Simulation summary

- trigonal PtCu$_5$Co$_4$ (space group P3m1): PBEsol mass per unit volume 10.78 g/cm^3, avg. NN distance r$_{NN}$ 2.483 Å, lattice parameter along the a axis 2.545 Å, c-axis length 20.55 Å, average distance from the Co site to its 12 nearest neighbors 2.503 Å
- wolframite NiWO$_4$, spins up-up-down-down: HSEsol magnetic moment per atom 0.0 μ_B/atom
- monoclinic PbSeO$_4$ (space group P2$_1$/c): r²SCAN cell volume per atom 15 Å3/atom [experiment: volume 14.95 Å³/atom (diffraction)]
- F-43m BP(110) on F-43m GaN(110): r2SCAN+rVV10 with dielectric-dependent hybrid r2SCAN band edges VBM of BP relative to GaN 2.33 eV